Computed values

Compound	Space group	Case	Method	Volume [Å³ per atom]	experimental value
AuP3Si2	No. 156	-	HSEsol	18.4	-
strontium aluminum telluride SrAl2Te4	No. 97	-	r²SCAN+rVV10	33.0	-
Y8Ru3Au2 intermetallic	No. 65	-	r²SCAN	25.4	-
O7STi2	No. 72	-	r²SCAN+rVV10	11.8	-
InAl6N7	R3m	-	PET-OMat-S+D3(BJ) (machine-learned potential)	11.1	-
Mg3Hg2Te5	R3m	at 2 GPa	DFT-LDA	31.5	-
C6H7N3OS	No. 14	at 1 GPa	DFT-LDA	9.1	C6H7N3OS (P21/c) at ambient pressure: volume 10.88 Å³/atom (293 K, diffraction)
rutile titanium(IV) oxide	No. 136	-	r²SCAN	10.4	volume 10.41 Å³/atom (diffraction)
Hf4FeCu3 intermetallic	No. 47	-	MACE-MPA-0 (machine-learned potential)	16.5	-
CsCu intermetallic	No. 221	-	PET-MAD-S 1.6 (machine-learned potential)	39.8	-
gold indium telluride AuInTe2	No. 121	-	r²SCAN+rVV10	33.4	-
mercury rhodium fluoride HgRhF6	No. 148	-	GGA-PBEsol	14.0	-